DFT results

CaFe2O4 (Pnma), (001) surface, ending in O over O and Ca / r²SCAN+U / height of occupied surface states above the valence-band maximum (VBM): 0.83 eV / empty surface state depth below EC: 0.29 eV / mean in-plane tensile surface stress: 1.0 N/m
rhombohedral KNbO₃ / WC / median optical transition energy: 5.848 eV
glassy (ZrO₂)₀.₃₅₆(TiO₂)₀.₃₂₂(Al₂O₃)₀.₁₄₉(HfO₂)₀.₁₇₂ / r²SCAN+rVV10 (remark: a learned potential made the glass) / Cahill–Pohl κ_min at 300 K: 1.1 W m-1 K-1 / κ_min (Cahill-Pohl, high-T limit): 1.4 W m-1 K-1 / longitudinal sound velocity: 6.17 km/s / transverse speed of sound: 3.20 km/s
CeScSi (I4/mmm) / DFT-r2SCAN / colour parameter L*: 74 / CIE a*: 3 / color parameter b*: 1 / C*ab: 3
Sr₂MgTeO₆ (C2/m) / HSE06+BSE / index of refraction at 589 nm (excitons included): 1.979
Ta2Si3C5 (P3m1), -2.25% uniaxial strain along [0001], other dimensions held / DFT-HSE06 / density of states within about 0.2 eV of the Fermi energy: 0.230 states/eV per atom / total energy per atom referenced to zero strain: 7.908 meV/atom / uniaxial tensile stress (negative in compression): -9.614 GPa
Sr₂SeS (R3̄m), electron transport / HSE06 + spin-orbit coupling / Seebeck coefficient α for a doping density of 1e+18/cm³ at 300 K: -490 μV/K / Seebeck coefficient α for a doping density of 1e+19/cm³ at 300 K: -295 μV/K / Seebeck coefficient α for a doping density of 1e+20/cm³ at 300 K: -121 μV/K / Seebeck coefficient α for a doping density of 1e+21/cm³ at 300 K: -30 μV/K
YCoIrGe2 (I-4m2) / DFT-r2SCAN / bulk modulus B: 137 GPa
Li2NiO3 (C2/m) / r²SCAN+U / bulk modulus B: 134 GPa
pyrite-type SiP₂ / DFT-r2SCAN / shear modulus: 89.1 GPa / Young's modulus (Y): 214 GPa / Poisson's ratio σ: 0.20 / density: 3.19 g/cm³ / incompressibility K: 120 GPa / AU: 0.16; vs experiment: SiP2 (phase not stated): bulk modulus 128.4 GPa (298 K)
Ti₄TaB₆ (Cmmm) / DFT-r2SCAN / bulk modulus B: 240 GPa
CrSiTe₃ (R3̄) / optPBE-vdW / maximum atom-resolved spin moment: 3.040 μ_B; vs experiment: ordered moment 2.8 μB (rhombohedral van der Waals layered, single crystal, for Cr, 2 K, isothermal magnetization)
SrCu₂O₄ (I4₁/a), Er incorporated on the Sr sublattice, Δμ from equilibrium with the host's decomposition products / r²SCAN with HSE06 band edges (remark: further charges may be stable) / defect formation enthalpy with the Fermi energy at midgap: -0.40 eV
ZnBeS₂ (Pmn2₁), temp. 300 K / DFT-r2SCAN / size of cubic forces relative to harmonic forces in per cent for classical thermal motion: 17 / 100 × τ_4ph⁻¹/τ_total⁻¹ for heat-carrying modes: 6 / percentage of lattice thermal conductivity from wave-like tunnelling: 0.00
Rb₂Sr(TeO₃)₂ (R3̄m) / r²SCAN + spin-orbit coupling / energy separation of the spin-split valence bands: 0.00 meV / spin-splitting coefficient αVB: 0.00 eV Å / spin-orbit-induced spin splitting in the conduction band: 0.00 meV / k-linear conduction-band spin-splitting coefficient: 0.00 eV Å
Cd₃Zn₄O₇ (R3m) / DFT-PBEsol (remark: without LO-TO splitting) / highest phonon wavenumber at q = 0 (without LO–TO splitting): 562 cm^-1
LiMnP₂O₇ (C2) / r²SCAN+U / Mn 3d PDOS per atom integrated over occupied states: 4.8 / VBM-referenced center of mass of the occupied Mn 3d partial DOS: -3.45 eV / P 3p PDOS per atom integrated over occupied states: 1.1 / VBM-referenced center of mass of the occupied P 3p partial DOS: -5.91 eV / O 2p PDOS per atom integrated over occupied states: 5.1 / VBM-referenced center of mass of the occupied O 2p partial DOS: -3.44 eV
Ba₂La₂ZnW₂O₁₂ (101̄7) (R3̄), O-terminated, with O, O and O beneath, from the bulk band edges / DFT-HSE06 / surface ionization potential: 7.39 eV
LaYIrO6 (P-31c) / DFT-HSE06 / electronic dielectric constant: 5.21 / index of refraction (n): 2.28 / birefringence δ: 0.148 / optical reflectivity at photon energies below Eg: 0.153 / electronic polarisability: 18.5 Å³ per formula unit
Cd₂Zn₃S₂Se₃ (R3m), biaxial ε∥ = +1%, (112̄0) plane / DFT-HSE06 / frequency of the lowest Γ-point optical mode (negative values denote imaginary frequencies): 31.88 cm^-1
ZrSnO4 (P2/c), temperature: 300 / DFT-HSE06 / κL along c at 300 K (HSE06, phonon BTE): 14.83 W m-1 K-1
Ca₃Pt₃Ga₈ (C2/m) / DFT-r2SCAN / density of states at the Fermi level: 0.32 per eV per atom
garnet-type Na₃Ga₃Te₂O₁₂ / DFT-r2SCAN / ΔHf: -1.75 eV per atom
HfB (Cmcm) / DFT-r2SCAN / density: 12.19 g/cm³ / decomposition energy (negative if stable): 21 meV/atom / E_coh: 7.09 eV per atom / total DOS at the Fermi energy: 0.39 per eV per atom; vs experiment: HfB (phase not stated): density 12.8 g/cm³ (specific gravity)
BaMoO₄ (I4₁/amd) / DFT-r2SCAN / bulk modulus B: 56 GPa; vs experiment: BaMoO4 (scheelite, I41/a): bulk modulus 56 GPa (high-pressure synchrotron powder X-ray diffraction)
Ca₂YAgSe₄ (P2/m) / r²SCAN+rVV10 / rms displacement of Ag along the a axis at 298 K: 0.223 Å / rms displacement of Ag along the b axis at 298 K: 0.200 Å / √⟨u_c²⟩ of Ag at 298 K: 0.222 Å / rms displacement of Ca along the a axis at 298 K: 0.106 Å / rms displacement of Ca along the b axis at 298 K: 0.098 Å / √⟨u_c²⟩ of Ca at 298 K: 0.102 Å
TiTa₃Nb₄ (P4/mmm) / DFT-r2SCAN / DOS(EF) (with SOC): 1.46 per eV per atom / cohesion energy calculated with SO coupling: 6.55 eV per atom
BeZnGe₂As₄ (I4̄) / SevenNet-l3i5+D3(BJ) (machine-learned potential) / bulk modulus B: 74 GPa
PbCoHBP2O9 (P-1) / r²SCAN+U / Pb 6s PDOS per atom integrated over occupied states: 1.9 / VBM-referenced center of mass of the occupied Pb 6s partial DOS: -5.57 eV / Pb 6p PDOS per atom integrated over occupied states: 0.8 / VBM-referenced center of mass of the occupied Pb 6p partial DOS: -4.04 eV / Co 3d PDOS per atom integrated over occupied states: 7.2 / VBM-referenced center of mass of the occupied Co 3d partial DOS: -2.18 eV
K₃TbDy₂O₆ (C2/m) / DFT-r2SCAN (remark: 4f levels left out) / ΔE_hull: 0.0 meV/atom / density: 6.00 g/cm³
Y₃RhGa₃Si₂ (P6̄2m) / DFT-r2SCAN / interband imaginary permittivity ε″ at 3 eV: 21 / interband imaginary permittivity ε″ at 5 eV: 9.2
CdAl₄As₄S (112̄0) (R3m) / DFT-r2SCAN / surface ionization potential: 5.68 eV